Calculated properties

ottemannite ditin trisulfide | OFR2 | cell length a: 8.979 Å | length of lattice vector b: 3.754 Å | lattice parameter c: 14.048 Å; vs experimental value: a = 8.878, b = 3.751, c = 14.02 Å (diffraction, on the paper's own axes)
BaPtAl2 (Cmcm) | DFT-PBEsol | cell length a: 4.251 Å | length of lattice vector b: 12.16 Å | lattice parameter c: 7.326 Å | density: 6.778 g/cm3 | nearest-neighbor distance averaged over all atoms: 2.711 Å
Na2CN2 (C2/m), +1% biaxial strain in the (001) plane | DFT-HSE06 | cell length a: 5.065 Å | length of lattice vector b: 5.038 Å | lattice parameter c: 5.563 Å | density: 2.149 g/cm3 | nearest-neighbor distance averaged over all atoms: 1.699 Å | shortest center-to-vertex distance in the N coordination polyhedron: 1.232 Å
Rh2Al2Ge (P-3m1) | DFT-r2SCAN | cell length a: 4.139 Å | lattice parameter c: 5.166 Å | density: 7.203 g/cm3 | nearest-neighbor distance averaged over all atoms: 2.506 Å | average bond length from Ge to its 6 closest atoms: 2.516 Å